DFT results

When Ba2Fe4AsP3 (space group #38) is calculated with r²SCAN, the average Bader charge of Ba is 1.34 e, the average Bader charge of Fe is 0.54 e, the average Bader charge of As is -1.16 e and the average Bader charge of P is -1.23 e.
We ran r2SCAN+rVV10 on GeSbS (space group #12) and found that its interband ε_2 at 0.5 eV is 12, its interband ε_2 at 0.75 eV is 5.1, its interband ε_2 at 1 eV is 3.6, its interband ε_2 at 1.25 eV is 3.5, its interband ε_2 at 1.5 eV is 3.5 and its interband ε_2 at 2 eV is 5.1.
We ran r²SCAN on Ti2VC2 (space group C2/m) and found that its average on-site force constant of Ti is 260 N/m, its average on-site force constant of V is 242 N/m and its average on-site force constant of C is 263 N/m.
When a carbon dopant on an aluminum site in RuAl2 intermetallic (space group #70) (in the growth regime where the defect forms most readily) is calculated with r2SCAN with HSE06 band edges (remark: further charges may be stable), the energy of formation for net charge +1 with the electron chemical potential at the VBM is 4.05 eV, the energy of formation for net charge -1 with the electron chemical potential at the VBM is 3.92 eV, the energy of formation for net charge -2 with the electron chemical potential at the VBM is 4.29 eV and the energy of formation for net charge -3 with the electron chemical potential at the VBM is 5.17 eV.
When Co5CrO12 (space group P-1) is calculated with r2SCAN+U+rVV10, the bulk modulus is 79 GPa.
We ran r2SCAN+rVV10 on TiO2(100) [P4_2/mnm] with a rhombohedral Bi2Te3(0001) overlayer and found that its interfacial work of separation is 0.20 J/m2, its minimum atom–atom distance between film and substrate is 3.16 Å and its interface dipole barrier is -0.28 eV.
We ran r²SCAN on Sr2Ir(OH)8 (space group #14) and found that its mean phonon frequency ⟨ω⟩ for Sr atoms is 131 cm⁻¹, its mean phonon frequency ⟨ω⟩ for Ir atoms is 178 cm⁻¹, its mean phonon frequency ⟨ω⟩ for O atoms is 403 cm⁻¹ and its mean phonon frequency ⟨ω⟩ for H atoms is 1673 cm⁻¹.
When V3Ta2Al intermetallic (space group #123) is calculated with HSE06, the electronic density of states near the Fermi level (within about 0.2 eV) is 0.740 states/eV per atom.
We ran r2SCAN, against HSE06's band edges on a silicon dopant on a sulfur site in silver zinc indium sulfide Ag2ZnIn2S5 (space group #8) and found that its energy of the defect's acceptor level (E_VBM = 0) is 1.22 eV and its ionization energy of the deepest defect level, measured from the nearer band edge is 0.02 eV.
When hole transport in Zn2Sn2AsP3 (space group #5) is calculated with HSE06 with spin–orbit coupling, the max. power factor/τ (T = 300 K) is 11 ×10¹⁰ W/(m K² s), the max. power factor/τ (T = 600 K) is 36 ×10¹⁰ W/(m K² s) and the max. power factor/τ (T = 900 K) is 66 ×10¹⁰ W/(m K² s).
When Mn2FeAl3 (space group P4/mmm) (+4.5% shear strain between [001] and [110]) is calculated with PBEsol, the lowest optical-branch frequency at the BZ center (negative for an imaginary mode) is 160.9 cm⁻¹.
Experiment gives CdTe (F-43m) a refractive index of 2.69 (at 5000 nm) and an electronic permittivity of 7.21. We ran r2SCAN+rVV10 shifted to the HSE06 gap on CdTe (cadmium telluride) (space group #176) and found that its refractive index in the long-wavelength limit is 2.44, its electronic dielectric constant is 5.95, its index of refraction at 589 nm is 2.81, its zero-frequency electronic birefringence Δn(0) is 0.038, its birefringence at 589 nm is 0.030 and its absorption threshold for vertical transitions at α = 1 μm⁻¹ is 1.82 eV.
We ran r2SCAN+U on ZnNi2SbO6 (space group R3) and found that its zinc electric field gradient (V_zz) is 3.59 ×10²¹ V/m², its EFG asymmetry (Zn) is 0.20, its magnitude of C_Q(Zn) is 10.6 MHz, its highest ν_NQR(Zn) is 3.15 MHz, its antimony electric field gradient (V_zz) is 5.22 ×10²¹ V/m² and its EFG asymmetry (Sb) is 0.38.
When O vacancy in SmBO3 (space group P-1) (site 2i at 0.03 0.03 0.77) is calculated with r2SCAN with HSE06 band edges (remark: further charges may be stable), the emission FWHM at room temperature for hole capture in charge state 0 is 0.81 eV.
We ran r²SCAN on the Ba2H3Br (10-10) surface (space group #164) (terminated by half a layer of HBr, with BaH beneath) and found that its surface energy σ is 0.51 J/m2.
When Ta3GeC2 (space group #194) is calculated with r²SCAN, the formation energy per atom is -0.55 eV/atom.
When a manganese dopant on an aluminum site in SrAl2S4 (strontium thioaluminate) (space group #70) (Wyckoff position 32h (0.08, 0.3, 0.25), at the chemical potential limit most favourable to the defect) is calculated with r2SCAN with HSE06 band edges (remark: further charges may be stable), the energy of formation for net charge -1 with the electron chemical potential at the VBM is 2.33 eV, the energy of formation for net charge -2 with the electron chemical potential at the VBM is 7.69 eV and the energy of formation for net charge -3 with the electron chemical potential at the VBM is 12.65 eV.
We ran r2SCAN with spin–orbit coupling on hole transport in bismuth ruthenium selenide BiRuSe (space group #14) (remark: The undoped crystal's own electrons and holes change the coefficient by 10 μV/K or more up to 10¹⁹ per cm³ at 600 K and up to 10²⁰ at 900 K, and the second set's often at heavier doping and lower temperature too. Those values, of which some even have their sign reversed, hang on the gap, and on giving electrons and holes the same relaxation time. r2SCAN usually makes a gap too narrow. HSE06 gives these bands a gap of 0.80 eV) and found that its thermoelectric power (TEP) at 900 K with doping of 1e+18 per cubic centimetre is -136 μV K⁻¹, its thermoelectric power (TEP) at 900 K with doping of 1e+19 per cubic centimetre is -65 μV K⁻¹, its thermoelectric power (TEP) at 900 K with doping of 1e+20 per cubic centimetre is 280 μV K⁻¹ and its thermoelectric power (TEP) at 900 K with doping of 1e+21 per cubic centimetre is 174 μV K⁻¹.
We ran r²SCAN on SrAg4Au intermetallic (space group #216) and found that its real dielectric function ε_1(633 nm) is -11 and its imaginary dielectric function ε_2(633 nm) is 12.
We ran r2SCAN+rVV10 on a-IGTO (In:Sn:Ga = 79:13:8) (remark: a learned potential made the glass) and found that its gravimetric density is 6.775 g/cm³, its modulus of elasticity in tension is 114.063 GPa, its mean number of nearest neighbours around a cation is 5.679, its average bond length d_avg is 2.139 Å and its energy of formation is -1.800 eV/atom.
When Ca2ZnSO6 (space group #148) is calculated with PBEsol, the reciprocal of the direction-averaged inverse hole effective mass is 1.891 m0.
When TiO2(100) [P4_2/mnm] with a B1 MgO(100) overlayer is calculated with r2SCAN+rVV10, the interfacial work of separation is 0.927 J/m2, the minimum atom–atom distance between film and substrate is 1.98 Å and the interface dipole barrier is -2.56 eV.
We ran r2SCAN with spin–orbit coupling on Cu3PO4 (copper(I) phosphate) (space group #164) (remark: The undoped crystal's own electrons and holes change the coefficient by 10 μV/K or more up to 10¹⁹ per cm³ at 600 K and up to 10²⁰ at 900 K, and the second set's often at heavier doping and lower temperature too. Those values, of which some even have their sign reversed, hang on the gap, and on giving electrons and holes the same relaxation time. r2SCAN usually makes a gap too narrow. HSE06 gives these bands a gap of 1.96 eV) and found that its intrinsic a-axis conductivity per unit relaxation time (σ_a/τ) at T = 600 K is 0.028 ×10¹⁸ per Ω m s, its intrinsic a-axis conductivity per unit relaxation time (σ_a/τ) at T = 900 K is 0.48 ×10¹⁸ per Ω m s, its intrinsic electrical conductivity in the c direction divided by the relaxation time at 600 K is 0.0014 ×10¹⁸ per Ω m s and its intrinsic electrical conductivity in the c direction divided by the relaxation time at 900 K is 0.018 ×10¹⁸ per Ω m s.
We ran r²SCAN on Zr9W4Ni intermetallic (space group #194) and found that its interband ε_2 at 0.5 eV is 114, its interband ε_2 at 0.75 eV is 64, its interband ε_2 at 1 eV is 48, its interband ε_2 at 1.25 eV is 39, its interband ε_2 at 1.5 eV is 35 and its interband ε_2 at 2 eV is 24.